{"compound": "Ta2CrCo", "space_group": "Fm-3m", "system": "on the lattice of Ta2CrRu", "method": "r²SCAN+SOC", "mean density of states in a window of roughly ±0.2 eV centred on E_F [states/eV per atom]": 0.547, "largest on-site spin moment [Bohr magnetons]": 1.480, "largest magnitude of the atomic orbital moment μ_L [Bohr magnetons]": 0.088}
{"compound": "tetragonal VAu4", "space_group": "No. 87", "method": "BEEF-vdW", "remark": "not the ground state", "mean density of states in a window of roughly ±0.2 eV centred on E_F [states/eV per atom]": 0.986, "spin polarization near E_F [%]": 63.61, "largest on-site spin moment [Bohr magnetons]": 2.243, "experiment": "ordered moment 1 μB (for V, pulsed-field magnetization)"}
{"compound": "MnIrCuZn", "space_group": "F-43m", "method": "DFT (LDA)", "remark": "not the ground state", "mean density of states in a window of roughly ±0.2 eV centred on E_F [states/eV per atom]": 0.685, "average electron speed at the Fermi level [10⁵ m/s]": 3.583, "spin polarization near E_F [%]": 11.17, "largest on-site spin moment [Bohr magnetons]": 3.071}
{"compound": "Heusler Co2MnGa", "space_group": "No. 225", "method": "LAK", "mean density of states in a window of roughly ±0.2 eV centred on E_F [states/eV per atom]": 0.879, "average electron speed at the Fermi level [10⁵ m/s]": 2.850, "spin polarization near E_F [%]": -45.22, "largest on-site spin moment [Bohr magnetons]": 3.127, "experiment": "ordered moment 3 μB (L21, for Mn)"}